DFT results

When Ba<sub>2</sub>TiOF<sub>6</sub> [Cc, No. 9] is calculated with PBEsol, the volume per atom is 15 Å³/atom. In experiments on Ba2TiOF6 (Cc), the volume is 15.49 Å³/atom (diffraction). When Th<sub>3</sub>Al<sub>4</sub> [Immm, No. 71] is calculated with r2SCAN, the D<sub>calc</sub> is 7.44 g/cm³, the formation energy with respect to competing phases is 15 meV/atom, the crystal binding energy relative to isolated atoms is 5.01 eV/atom and the density of states at the Fermi level is 0.49 per eV per atom. We ran r2SCAN on LuCo<sub>5</sub> [P6/mmm, No. 191] and found that its D<sub>calc</sub> is 9.68 g/cm³, its crystal binding energy relative to isolated atoms is 4.76 eV/atom and its density of states at the Fermi level is 0.86 per eV per atom. When CaAu<sub>6</sub>Bi<sub>2</sub> [P3m1, No. 156] is calculated with r2SCAN, the magnetic moment is 0.0 μB/atom. We ran WC on LiC [Immm] (+0.8% biaxial strain in the (001) plane) and found that its computed E<sub>g</sub> is 3.0 eV. When CsCu<sub>2</sub>I<sub>3</sub> [Cmcm, No. 63] is calculated with r2SCAN+rVV10, the D<sub>calc</sub> is 5.23 g/cm³, the formation energy with respect to competing phases is 6 meV/atom and the crystal binding energy relative to isolated atoms is 2.96 eV/atom. In experiments on CsCu2I3 (Cmcm), the density is 5.01 g/cm³ (single crystal). We ran r2SCAN on PdCr2Te4 [Fd-3m] and found that its maximum atomic magnetic moment μ<sub>max</sub> is 3.11 Bohr magnetons, its net magnetization is 0.36 T, its abs((N_↑ − N_↓)/(N_↑ + N_↓)) at E<sub>F</sub> is 1 % and its energetic preference for ferromagnetism over the lowest-lying alternative ordering is 35 meV per magnetic atom. We ran HSE06 on K2NaInF6 [Fm-3m] and found that its volume per atom is 16 Å³/atom. When defect chalcopyrite zinc gallium telluride (temperature: 300, bands: hse06, carriers: holes, doping: 19) is calculated with perturbation theory (r2SCAN), the ε<sub>∞</sub> (AMSET input) is 8.9. We ran r2SCAN on fluorite-type AuGa<sub>2</sub> and found that its volume per atom is 19 Å³/atom. Experiment gives it a volume of 18.57 Å³/atom (diffraction). When a sheet of Ga2TeSe [R3m] (4 layers) is calculated with LDA, the cleaving energy is 0.2 J/m2. When B<sub>2</sub>NP [I-42d, No. 122] (+1.5% biaxial (110) strain at constant perpendicular cell length) is calculated with PBEsol, the computed E<sub>g</sub> is 2.2 eV. When PTeO3F3 [Cc] is calculated with r2SCAN, the computed smallest valence-to-conduction band separation at the same k-point is 5.13 eV. We ran r2SCAN on YScSn<sub>6</sub> [Fm-3m, No. 225] and found that its D<sub>calc</sub> is 6.98 g/cm³, its formation energy with respect to competing phases is 121 meV/atom, its crystal binding energy relative to isolated atoms is 3.76 eV/atom and its density of states at the Fermi level is 0.71 per eV per atom. We ran self-consistent phonons (a learned potential corrected by r2SCAN+rVV10, on DFT's structure as the potential relaxed it when warm) on AgI [Fm-3m] (temperature: 300) and found that its SCPH lowest static phonon frequency of the superlattice at 300 K with an interatomic potential corrected to the r2SCAN level is 19 cm⁻¹, its static frequency of the softest cell-doubling mode at 300 K (SCPH, r2SCAN-corrected potential) is 26 cm⁻¹, its static frequency of the lowest-lying zone-centre optic mode at 300 K by SCPH with an interatomic potential corrected to the r2SCAN level is 59 cm⁻¹, its static frequency of the softest zone-centre optic mode, when that mode is polar, from SCPH at 300 K using an r²SCAN-corrected interatomic potential is 59 cm⁻¹, its anharmonicity measure σ^A at 300 K (SCPH, structure relaxed with an r2SCAN+rVV10-corrected MLIP) is 0.49 and its SCPH lattice vibrational free energy at 300 K (r2SCAN-corrected machine-learned force field) is -94.5 meV/atom. We ran r2SCAN+U+rVV10 on Rb<sub>2</sub>AgCoCl<sub>6</sub> [C2/m, No. 12] and found that its D<sub>calc</sub> is 3.52 g/cm³ and its formation energy with respect to competing phases is 42 meV/atom.